Computed values

r2SCAN gives Fe3IrAl4 (space group Pmmm) an electronic density of states N(EF) with SO coupling of 0.53 per eV per atom and a cohesive energy Ec including the spin-orbit interaction of 4.71 eV/atom.
r2SCAN predicts that PdAu2Zn2 (space group R-3m, no. 166) has a volume-normalised absorption cross-section of a small spherical particle in water over 400–700 nm of 26 μm²/μm³ and a volume-normalised absorption cross-section of a small spherical particle in water over 700–1350 nm of 3.0 μm²/μm³.
r²SCAN50 gives Ca3GeO (space group Imma, no. 74) a calculated band gap of 2.43 eV. Experiment gives it an optical gap of 0.8 eV (from a Tauc plot for a direct gap, at room temperature, by diffuse reflectance, on a pressed powder).
r²SCAN + spin-orbit coupling predicts that positive charge carriers (holes) in strontium orthogermanate (space group P21/c, no. 14) (remark: The holes are so heavy that they may hop rather than move in bands, which the calculation assumes) has an absolute Seebeck coefficient S(T = 900 K) at doping level N = 1e+18 cm⁻³ of 840 μV/K, an absolute Seebeck coefficient S(T = 900 K) at doping level N = 1e+19 cm⁻³ of 641 μV/K, an absolute Seebeck coefficient S(T = 900 K) at doping level N = 1e+20 cm⁻³ of 443 μV/K and an absolute Seebeck coefficient S(T = 900 K) at doping level N = 1e+21 cm⁻³ of 244 μV/K.
HSE06 predicts that the (11-20) InSnBr3 surface (space group R-3, no. 148) (t_film = 7.8 Å) has a calculated minimum direct energy gap of 2.509 eV.
r²SCAN+rVV10 gives C15H8Cl5NO (space group P-1) an E_above_hull of 319 meV per atom, a cohesive energy Ec of 5.01 eV/atom and a volumetric mass density of 1.75 g/cm³.
r²SCAN+U predicts that K3MgPu2O9 (space group Cm, no. 8) has an average QTAIM atomic volume of K of 17.1 Å^3, an average QTAIM atomic volume of Mg of 5.0 Å^3, an average QTAIM atomic volume of Pu of 13.3 Å^3 and an average QTAIM atomic volume of O of 14.4 Å^3.
HISS gives vanadium on the cadmium site in Cd2HgTe3 (space group C2, no. 5) (V doping level: 5.56%) (remark: doubtful) a calculated maximum bandgap in the neighbourhood of the Fermi energy of 1.628 eV and a calculated energy of the lowest unoccupied state relative to the highest occupied state of 1.628 eV.
r2SCAN predicts that Ba2Pt6AlGe (space group C2/m, no. 12) has an ε″ (interband, 3 eV) of 13 and an ε″ (interband, 5 eV) of 5.1.
r²SCAN shifted to the HSE06 gap predicts that Li3LaSb2 (space group P-3m1, no. 164) has a real part of the refractive index at 589 nm with the electric field perpendicular to c of 4.13 and a refractive index at 589 nm for light polarized along c of 3.37.
r²SCAN shifted to the HSE06 gap + spin-orbit coupling predicts that Na4Pa3TaN8 (space group R-3m) has a calculated absorption edge offset above Eg of 0.75 eV, a photon energy hν at the 10 per micron onset of direct absorption of 3.40 eV, an absorption coefficient at 589 nm from direct transitions of 0.00 per μm and an ideal solar cell efficiency for a 0.5 μm thick absorber with direct absorption only of 3.5 %.
evGW0@PBEsol predicts that InNbO3 (space group P4mm, no. 99) has a calculated minimum direct energy gap of 3.042 eV.